Compound  Symmetry  Case  experimental value  Theory  Atomic volume [Å³ per atom]
cubic silver bismuth diselenide  Fd-3m, #227  -  AgBiSe2 (R-3m): volume = 24.77 Å³/atom (diffraction)  r2SCAN+rVV10  24.4
monoclinic Ga2 In1 S6 Sn1  C2/c, #15  -  -  r²SCAN  22.4
tetragonal C4 Nb4 Ti1  I4/m, #87  ε_[110] = -1%, uniaxial  -  r²SCAN  12.2
CoB  Pnma  -3% biaxial strain in the (010) plane  unstrained CoB (Pnma): volume = 7.86 Å³/atom (diffraction)  r2SCAN+rVV10  7.3